Task: estimate the r2SCAN+rVV10 result for orthorhombic BiAuTe2 (Pnma).
Answer: theoretical band gap 0.26 eV

Task: estimate the DFT (r2SCAN) result for tetragonal La2Rh3InGe4 (P-4m2).
Answer: theoretical band gap 0.00 eV

Q: What does r2SCAN+rVV10 give for YSc3C3 (P2221)?
A: The theoretical band gap is 0.55 eV.

In experiments on YCuTe2 (low-temperature trigonal, P-3m1), the band gap is 0.6 eV (ceramic).
Task: estimate the hybrid DFT (HSE06) result for YCuTe2 (C2/m).
Answer: theoretical band gap 1.05 eV

Q: What does hybrid DFT (HSE06) give for alpha-germanium nitride?
A: The theoretical band gap is 3.81 eV.

Q: What does hybrid DFT (HSE06) give for Hf2CoCu3Al2 (P3m1) (-1.6% uniaxial strain along [11-20])?
A: The theoretical band gap is 0.00 eV.

As measured, SrBi2Nb2O9 (Cmc21) has a band gap of 3.43 eV (powder, UV-visible absorption edge).
Task: estimate the DFT-PBE result for orthorhombic strontium bismuth niobate (SrBi2Nb2O9) (Cmc2_1).
Answer: theoretical band gap 2.59 eV

Task: estimate the DFT (r2SCAN) result for tetragonal TiRh3Zn2 (P4/mmm).
Answer: theoretical band gap 0.00 eV

Q: What does hybrid DFT (HSE06) give for C11H11AgN2O3S (P-1)?
A: The theoretical band gap is 2.59 eV.

Q: What does r2SCAN+U give for trigonal AgCoIrO6 (P-31c)?
A: The theoretical band gap is 0.00 eV.

Q: What does r2SCAN+rVV10 give for monoclinic Cs3AcPu2S6 (C2/m)?
A: The theoretical band gap is 0.92 eV.

Task: estimate the hybrid DFT (HSE06) result for the (001) surface of CeAgSi2 (Cmcm) (8.3 Å film).
Answer: theoretical band gap 0.00 eV

Task: estimate the hybrid DFT (HSE06) result for Bi2ZnTiO6 (I4mm).
Answer: theoretical band gap 2.72 eV

Task: estimate the r2SCAN+U result for monoclinic CaMn3(P2O7)2 (P2_1/c).
Answer: theoretical band gap 4.20 eV

Q: What does DFT-PBEsol give for tetragonal Au3Ag2 (I4/mmm)?
A: The theoretical band gap is 0.00 eV.